## α-B3BiO6 (space group C2, #5)
HSE06+D3 results
calculated Eg (direct): 5.95 eV
calculated band gap in the presence of spin-orbit coupling: 4.91 eV
mass per unit volume: 5.08 g cm⁻³
energy relative to the most stable decomposition products: 36 meV/atom
experiment: band gap = 4.55 eV (single crystal), density = 5.01 g/cm³